Computed values

Within r2SCAN, Ti12Mn12N5 [F-43m] is found to have a volumetric mass density of 5.86 g/cm^3, an atomization energy per atom of 4.83 eV per atom and a D(E<sub>F</sub>) of 0.66 per eV per atom.

CsGeAsCl<sub>6</sub> [P312, #149] was studied in r2SCAN+rVV10, where its E<sub>hull</sub> equals 156 meV/atom, its atomization energy per atom equals 2.93 eV per atom and its volumetric mass density equals 2.76 g/cm^3.

Pt<sub>10</sub>LaSr [Pmmm, #47] was studied in r2SCAN, where its compression modulus equals 185 GPa.

Within r2SCAN, Pd6Zn2Si [P-62m] is found to have a formation energy from the elements of -0.52 eV per atom.

Within r2SCAN+rVV10, I-42d CuInSe2(110) on Fd-3m Ge(110) is found to have a work of separation per unit interface area of 1.60 J m⁻², a shortest interfacial contact distance of 2.31 Å and an interface dipole of 0.00 eV.

IrInSrO<sub>6</sub> [P-31c, #163] was studied in r2SCAN, where its 2p orbital population per O atom (occupied states) equals 4.9 and its DOS-weighted average of E − E<sub>F</sub> over occupied O 2p states equals -2.72 eV.

Within r2SCAN, PdTh [Pnma, #62] is found to have an average volume per atom of 24.4 Å^3/atom. Experimentally, PdTh (Pnma) has a volume of 24.25 Å³/atom (diffraction).

Ga<sub>2</sub>SbPAs<sub>2</sub> [P3m1, #156] was studied in r2SCAN+D4, where its electronic DOS in a window of about ±0.4 eV centered on the Fermi energy equals 0.247 states/eV per atom.

Within r2SCAN+rVV10, Y<sub>2</sub>C(10-14) with a NbAs(001) overlayer is found to have a shortest interfacial contact distance of 2.11 Å.

Within r2SCAN+rVV10, BiTlBa [P3m1, #156] is found to have a valence-band hole effective mass within the ab plane of 0.39 m_e and a m*<sub>h</sub>,∥c of 0.32 m_e.

AlGa<sub>3</sub>AsSb<sub>3</sub> [Pmm2, #25] (+2.4% biaxial strain in the (100) plane) was studied in LDA, where its average volume per atom equals 27.3 Å^3/atom.

Sc<sub>8</sub>C<sub>4</sub>O [R-3m, #166] was studied in r2SCAN, where its number of interstitial electrons per formula unit equals 1.89.